First-principles data

Compound	Space group	Case	lab value	Theory	Remark	Result
Rb2KNbO4	I-42m	Ba substituting for K, 1 in 4	-	r2SCAN	-	lattice constant a 5.653 Å; lattice constant c 11.91 Å; mean distance from the doped site to its 4 nearest neighbours 2.640 Å; change in volume per atom 1.345 %
NaCl-type TmSb	-	-	a = 6.083 Å (NaCl type)	PBEsol	-	lattice constant a 6.122 Å; density 8.417 g/cm³; mean distance to the nearest neighbour 3.061 Å; shortest distance between two atoms 3.061 Å
Zr2VMnGe2	P-4m2	-	-	PBEsol	doubtful	lattice constant a 3.702 Å; lattice constant c 7.071 Å; density 7.429 g/cm³; mean distance to the nearest neighbour 2.600 Å
C12F8N4S2	C2/m	-	-	r²SCAN+D3(BJ)	-	lattice constant a 10.13 Å; lattice constant b 6.207 Å; lattice constant c 10.47 Å; density 2.101 g/cm³; mean distance to the nearest neighbour 1.358 Å; β of the conventional cell 92.06 °
SnGeSe₃	P2₁/c	-	-	r²SCAN+rVV10	-	lattice constant a 7.491 Å; lattice constant b 10.44 Å; lattice constant c 7.273 Å; density 5.178 g/cm³; mean distance to the nearest neighbour 2.442 Å; β of the conventional cell 105.0 °
AlV₄S₈	F4̄3m	-	a = 9.688 Å (single crystal, single-crystal X-ray diffraction)	revPBE	-	lattice constant a 9.801 Å
CH₃N₃O₂Se	P1̄	at 4 gigapascals	-	r²SCAN+D3(BJ)	-	lattice constant a 5.457 Å; lattice constant b 5.746 Å; lattice constant c 7.161 Å; density 2.799 g/cm³; mean distance to the nearest neighbour 1.264 Å; shortest distance from O to its first shell of neighbours 1.607 Å
BeCd3S2Te2	R3m	-	-	r2SCAN	-	lattice constant a 4.229 Å; lattice constant c 41.78 Å; density 5.124 g/cm³; mean distance to the nearest neighbour 2.455 Å
Cd₄P₂I₃	Pbca	-	a = 12.654, b = 12.89, c = 12.725 Å (diffraction, on the paper's own axes)	revPBE+D3	-	lattice constant a 12.537 Å; lattice constant b 12.804 Å; lattice constant c 12.610 Å
Cu2NCl	P-6m2	-	-	rev-vdW-DF2	-	lattice constant a 3.447 Å; lattice constant c 18.47 Å; density 4.627 g/cm³; mean distance to the nearest neighbour 2.030 Å
RuPSe	P2₁/c	at 12 gigapascals	RuPSe (arsenopyrite type, P21/c) at ambient pressure: density 7.14 g/cm³ (298 K, X-ray density)	r2SCAN	-	lattice constant a 5.804 Å; lattice constant b 5.841 Å; lattice constant c 5.896 Å; density 7.581 g/cm³; mean distance to the nearest neighbour 2.337 Å; shortest distance from Se to its first shell of neighbours 2.336 Å
VW4CrN6	P3m1	Ni substituting for Cr, 1 in 4	-	PBEsol	doubtful	lattice constant a 2.815 Å; lattice constant c 16.68 Å; change in volume per atom 0.899 %